Calculated properties

We ran GGA-PBEsol on CaPo (Fm-3m) and found that its volume is 33.6 Å³ per atom.

When CdAsI (P21/m) is calculated with r2SCAN+D3(BJ), the volume is 33.8 Å³ per atom.

When Zr3HfN2 (Amm2) is calculated with PET-MAD-S 1.6 (machine-learned potential), the volume is 15.9 Å³ per atom.

We ran r2SCAN+SOC on TaMgGe (P4/nmm) and found that its volume is 18.6 Å³ per atom.

When C₆H₁₈Mn₂O₁₆ (P1̄) is calculated with r2SCAN+U+rVV10, the volume is 8.6 Å³ per atom. Experiment gives it a volume of 9.05 Å³/atom (293 K, diffraction).

When Nb₆Ba₃Si₄O₂₆ (P6̄2m) is calculated with r²SCAN, the volume is 14.0 Å³ per atom. As measured, it has a volume of 14.04 Å³/atom (diffraction).

When Sc₂ZnO₄ spinel is calculated with r2SCAN+rVV10, the volume is 11.8 Å³ per atom.

When In₄GaBAs₆ (Cm) is calculated with GAM, the volume is 26.7 Å³ per atom.